N in place of Si at the interface of CoSi2(110) on Si(110), 1.59×10¹⁴ per cm² by r²SCAN (remark: another sort of site lies lower; the contact is strongly strained; a lone dopant may differ; an idealized interface; this method failed its lab check) -> relative total energy with the impurity replacing an interfacial Co atom, main interface site as zero -1.12 eV, ΔE (interface interstitial minus main interface site) -1.18 eV, energy difference ΔE (Si site in the bulk-like region of CoSi2 minus main interfacial site) 2.82 eV, energy difference ΔE (Co site in the bulk-like region of CoSi2 minus main interfacial site) 0.50 eV
Mg5Ga2Sn (I4/mcm) by r²SCAN -> tin 5p occupation number per atom 4.1, normalized first moment of the occupied Sn 5p projected density of states about E_F -2.72 eV
TaVFe4 intermetallic (F-43m, cubic) by r²SCAN -> imaginary part of the interband dielectric function at 3 eV 17, imaginary part of the interband dielectric function at 5 eV 9.8
B20 PdGa by r²SCAN -> energy of the highest-frequency phonon mode 29 meV
MnRhAl2 (P4/mmm) by r²SCAN -> hyperbolic bandwidth 0.00 eV, avg. Im ε_inter for λ from 800 to 2500 nm 21
ilmenite-type CoTiO3 by BLYP -> highest phonon frequency as q → 0 including the nonanalytic term 658 cm⁻¹
Ni15Zn4Sn intermetallic (P4/mmm, tetragonal) by r²SCAN -> ρλ product along the least favorable axis 18.8 ×10⁻¹⁶ Ω m², spin polarization P of the electric current 23 %
Sr2ErMoO6 (P21/c) by r²SCAN+U -> heat of formation -3.11 eV atom⁻¹
calcium cerium plutonium nitride Ca2CePuN4 (P2/m, monoclinic) by r²SCAN -> valence-band effective DOS at 300 K 1.5e+19 cm^-3, energy separation to the next valence band of the same spin 0.14 eV, ΔE to VB top of opposite spin 0.93 eV
SrCa2V2O8 (R-3) by r²SCAN shifted to the HSE06 gap -> n(E ⊥ c) at 589 nm 2.01, refractive index n_c at 589 nm 2.04
Hf4Mn3Ni intermetallic (P2/m, monoclinic) by r²SCAN -> electric field gradient V_zz at Ni 1.55 ×10²¹ V/m², EFG asymmetry parameter η at the Ni site 0.21, size of the Ni NMR quadrupolar coupling C_Q 6.09 MHz, maximum nickel nuclear quadrupole resonance (NQR) frequency 3.07 MHz
Ti3Ni4Al2 intermetallic (P-3m1, trigonal) by r²SCAN -> heat of formation -0.55 eV atom⁻¹
interface between Ru2Si and BP(001) by r²SCAN with HSE06 band edges (remark: this method failed a lab check: a barrier's change between two contacts on one III–V crystal; this method failed a lab check: a barrier's change between two nitrides or other such compounds on Si or Ge) -> Schottky barrier Φ_n 1.41 eV, Schottky barrier Φ_p 0.54 eV
cobalt gallium germanide CoGaGe2 (Cmcm, orthorhombic) by r²SCAN -> Re(ε) at 633 nm 12, ε″(633 nm) 29
Bi(0001) bonded to MgCO3(10−14) by r²SCAN+rVV10 (remark: this method failed a lab check: a work of adhesion's change between two substrates) -> work of interfacial separation per unit area 0.26 J/m2, interfacial work of adhesion (bounded above by 2γ of the metal) 0.26 J/m2, contact angle θ 99 °
Li2CuFeO4 (P2/m) by r²SCAN+U shifted to the HSE06 gap -> static index of refraction (electronic only) 2.38, ion-clamped dielectric constant 5.65, n at 589 nm 2.75, birefringence Δn at long wavelengths 0.225, optical birefringence at 589 nm 0.376, absorption threshold for vertical transitions at α = 1 μm⁻¹ 2.13 eV
Ni5RuPt4 (P4/mmm) by r²SCAN -> unscreened plasma frequency 5.59 eV, root-mean-square Fermi velocity 4.10 ×10⁵ m/s, figure of merit ρ_0λ 7.46 ×10⁻¹⁶ Ω m², minimum plasma energy ħω_p 4.24 eV, ω_p,max 6.16 eV, ρλ product along the best axis 6.11 ×10⁻¹⁶ Ω m²
SrNi2In intermetallic (P63/mmc, hexagonal) by r²SCAN -> Ni–In nearest-neighbor distance 2.55 Å, Sr–Ni nearest-neighbor distance 2.89 Å
Fe2Pd8Au (C2/m) by r²SCAN + SOC -> magnetocrystalline anisotropy energy per unit volume 0.36 MJ/m³, magneto-crystalline anisotropy energy E_MCA 0.18 meV per magnetic atom, μ₀H_K 1.4 T, magnetic hardness parameter κ 1.03, upper limit of the energy product 84 kJ/m³, spin magnetisation 0.65 T
I41/amd CaCrO4(100) on Fd-3m Ge(111) by r²SCAN+rVV10 with HSE06 band edges -> hole barrier from CaCrO4 into Ge -3.39 eV, electron barrier from Ge into CaCrO4 -0.506 eV
Mg2ScPd3 intermetallic (P4/mmm, tetragonal) by BLYP -> density of electronic states g(E) within roughly 0.2 eV on either side of the Fermi level 0.451 states/eV per atom
CeSiO4 (I41/amd, tetragonal), phosphorus atom occupying a silicon lattice site, in the growth that favours it most by r²SCAN with HSE06 band edges (remark: further charges may be stable; Its formation energy is below zero at every Fermi level, so either the crystal takes up this defect in bulk, or a competing phase that would limit it isn't listed) -> charge-state +1 formation energy (E_F at the VB maximum) -2.77 eV, charge-state 0 formation energy (E_F at the VB maximum) -0.35 eV
ordered GaAs0.75P0.25 (P-43m, cubic) by r²SCAN -> theoretical minimum direct energy gap 1.28 eV [observed: GaAs0.75P0.25 (alloy, F-43m): band gap = 1.72 eV (film, photoluminescence)]
Bi2Te2O7 (C2/m, monoclinic) by r²SCAN -> magnetic moment 0.00 μB/atom